Compound & Symmetry & System & Method & Calculated minimum direct energy gap [eV] & measured \\
\hline
δ-GaSe & P6$_3$mc & shear strain of +1.5% between the [1$\bar{1}$00] and [11$\bar{2}$0] directions & GLLB-SC & 1.728 & GaSe (P63mc): band gap 3.5 eV (film, 1 layer, 77 K, scanning tunnelling spectroscopy) \\
Ba$_2$YAuO$_6$ & Fm$\bar{3}$m & - & DFT-HSE06 & 3.345 & - \\